Simulation summary

monoclinic HfO2 (P21/c), Br on O's site, site 4e at 0.43 0.17 0.66, in the growth that favours it most by r2SCAN with HSE06 band edges → E_form at the VBM (q = +1) -0.63 eV, E_form at the VBM (q = 0) 4.33 eV, E_form at the VBM (q = -1) 9.96 eV
ordered Nb7W0.5Mo0.5 (Cmmm, orthorhombic) by r²SCAN → heat of formation -0.02 eV/atom
AgAu2TeSe3Cl (Cm, monoclinic) by GGA-PBEsol → heat of formation -0.01 eV/atom
4H-Ge (P63/mmc, hexagonal), +1.5% shear strain between [11-20] and [1-100] by r²SCAN (remark: doubtful: the k-mesh, or the interpolation on it, may be too coarse) → optical reflectance for 589 nm light 45.92 %, RI at 589 nm 4.908 [observed: unstrained Ge (diamond, Fd-3m): refractive index 4 (300 K)]
Sr2V(BO3)2 (R-3m, rhombohedral) by r2SCAN+U → Bader partial charge averaged over Sr sites 1.64 e, Bader partial charge averaged over V sites 1.56 e, Bader partial charge averaged over B sites 2.40 e, Bader partial charge averaged over O sites -1.60 e
GdTiGe (I4/mmm, tetragonal) by r²SCAN → G 57.0 GPa, Young's modulus (Y) 141 GPa, Poisson's ratio (μ) 0.23, density 7.15 g/cm3, hydrostatic bulk modulus 88.1 GPa, universal anisotropy factor AU 0.46
GdTeBr (Pmmn, orthorhombic) by r²SCAN → K0 16 GPa
In3Al2As2Sb3 (Cm), -2% biaxial strain in the (001) plane by HSE06 → calculated band gap 0.85 eV
wurtzite-stannite Cu2MgSiSe4, Al substituting for Mg by r2SCAN with HSE06 band edges → unpaired-spin count for q = +1 0.00, unpaired-spin count for q = 0 1, unpaired-spin count for q = -1 0.00
MgNb2O6 (Pbcn), Mg migration by the vacancy mechanism, charge: 2, path: the easiest by r2SCAN on a learned potential's paths → diffusion barrier 1.71 eV
Na2PdF5 (C2/m, monoclinic) by HSE06 → calculated smallest direct gap 3.02 eV
ordered Sn0.8Ge0.2Te (R-3m, rhombohedral) by GGA-PBEsol → V/N 30.0 Å³ per atom
YbMnSb2 (P4/nmm, tetragonal) by r²SCAN → reflectance (λ = 450 nm) 40 %, reflectance (λ = 550 nm) 37 %, reflectance (λ = 633 nm) 46 %, reflectance (λ = 650 nm) 46 %
LiAc2USe6 (R3, rhombohedral) by r2SCAN+rVV10 shifted to the HSE06 gap → calculated onset–gap separation (E_onset − E_gap) 0.29 eV, E_onset (direct absorption, α = 10/μm) 2.83 eV, α_dir(589 nm) 0.00 per μm, ideal solar cell efficiency for a 0.5 μm thick absorber with direct absorption only 9.5 %
Hf3Ir5B2 (P4/mbm, tetragonal) by HSE06 + SOC → undoped Seebeck coefficient at 300 K 0 μV/K, undoped Seebeck coefficient at 600 K 0 μV/K, undoped Seebeck coefficient at 900 K -2 μV/K
C14H8S2 (P21/c, monoclinic) by PET-OMAD-S+D3(BJ) (machine-learned potential) → V/N 10.3 Å³ per atom [observed: volume 11.53 Å³/atom (293 K, diffraction)]